{"formula": "zinc-blende cadmium(II) selenide", "lab value": "CdSe (P63mc): volume 28.05 Å³/atom (diffraction)", "xc": "AM05", "volume [Å³ per atom]": 29}
{"formula": "ordered In0.5Ga0.5P", "sg": "P3m1, no. 156", "xc": "GFN1-xTB (tight binding)", "volume [Å³ per atom]": 24}
{"formula": "Co1 Fe1 Ni1", "sg": "I4mm, no. 107", "case": "biaxial ε∥ = -2%, (100) plane", "xc": "SevenNet-0 (machine-learned potential)", "volume [Å³ per atom]": 11}
{"formula": "B5 Ru2 W1", "sg": "P-6m2, no. 187", "xc": "r²SCAN", "volume [Å³ per atom]": 9}
{"formula": "C2 N1 Ru1 Ti2", "sg": "P-3m1, no. 164", "xc": "PBEsol", "volume [Å³ per atom]": 10}
{"formula": "CsCl-type MgPd", "sg": "Pm-3m, no. 221", "case": "biaxial ε∥ = +1%, (001) plane", "lab value": "unstrained MgPd (Pm-3m): volume 15.19 Å³/atom (diffraction)", "xc": "PET-OMAD-S (machine-learned potential)", "volume [Å³ per atom]": 16}
{"formula": "Ta4ReNiC4", "sg": "P4/nmm", "xc": "r²SCAN", "volume [Å³ per atom]": 11}
{"formula": "antifluorite dilithium selenide", "sg": "Fm-3m, no. 225", "lab value": "volume 18.05 Å³/atom (diffraction)", "xc": "PBEsol", "volume [Å³ per atom]": 18}
{"formula": "BaPbGaF7", "sg": "P-1", "xc": "r²SCAN", "volume [Å³ per atom]": 15}
{"formula": "ordered Na0.5Li0.5F", "sg": "R3m, no. 160", "xc": "r²SCAN+rVV10", "volume [Å³ per atom]": 11}
{"formula": "vanadium dioxide fluoride", "sg": "Cc, no. 9", "xc": "r²SCAN", "volume [Å³ per atom]": 12}
{"formula": "TiNb3", "sg": "P4/mmm", "xc": "r²SCAN", "volume [Å³ per atom]": 18}
{"formula": "C2 Hf1 W1", "sg": "P-3m1, no. 164", "xc": "PBE", "volume [Å³ per atom]": 12}
{"formula": "KMo3Se3", "sg": "P63/m", "xc": "r²SCAN", "volume [Å³ per atom]": 23}
{"formula": "SrCd6Bi", "sg": "P4/mmm", "xc": "PBE", "volume [Å³ per atom]": 26}
{"formula": "Al2 Ni1 Rh1", "sg": "P4/mmm, no. 123", "xc": "MACE-MPA-0 (machine-learned potential)", "volume [Å³ per atom]": 13}
{"formula": "TaV4SnC3", "sg": "Pmn21", "xc": "PBE", "volume [Å³ per atom]": 12}
{"formula": "K2 O10 P1 V3", "sg": "Pna2_1, no. 33", "xc": "r²SCAN+U", "volume [Å³ per atom]": 14}
{"formula": "K3AuGe4", "sg": "Pmmn", "lab value": "volume 30.13 Å³/atom (diffraction)", "xc": "r²SCAN", "volume [Å³ per atom]": 30}
{"formula": "Ga2InN3", "sg": "P3m1", "xc": "MACE-MPA-0 (machine-learned potential)", "volume [Å³ per atom]": 13}
{"formula": "K1 Ni2 P2", "sg": "P4/mmm, no. 123", "xc": "r²SCAN+rVV10", "volume [Å³ per atom]": 18}
{"formula": "Ba3PbO4", "sg": "R3m", "xc": "r²SCAN+rVV10", "volume [Å³ per atom]": 20}
{"formula": "Li2AlZn", "sg": "F-43m", "case": "1 + 1 superlattice", "xc": "PBE", "volume [Å³ per atom]": 15}
{"formula": "Cu1 Ir3", "sg": "P-6m2, no. 187", "xc": "PBEsol", "volume [Å³ per atom]": 14}
{"formula": "F6 K1 Mn1 Na2", "sg": "P-1, no. 2", "xc": "r²SCAN+U", "volume [Å³ per atom]": 14}
{"formula": "Ag1 Sc1 Se2", "sg": "Fd-3m, no. 227", "xc": "r²SCAN+rVV10", "volume [Å³ per atom]": 22}
{"formula": "AlTiCN", "sg": "R3m", "xc": "MACE-MPA-0 (machine-learned potential)", "volume [Å³ per atom]": 10}
{"formula": "WSiC2", "sg": "P3m1", "xc": "r²SCAN", "volume [Å³ per atom]": 12}
{"formula": "Ag1 Cs2 F6 Sc1", "sg": "Fm-3m, no. 225", "xc": "r²SCAN", "volume [Å³ per atom]": 18}
{"formula": "orthorhombic nickel monogermanide", "lab value": "volume 13.40 Å³/atom (diffraction)", "xc": "r²SCAN", "volume [Å³ per atom]": 13}
{"formula": "Al2 N1 P1", "sg": "R3m, no. 160", "xc": "LDA", "volume [Å³ per atom]": 15}
{"formula": "ordered CdS0.5Se0.5", "sg": "P-4m2, no. 115", "case": "biaxial ε∥ = -1.6%, (001) plane", "xc": "Stillinger-Weber (force field)", "volume [Å³ per atom]": 26}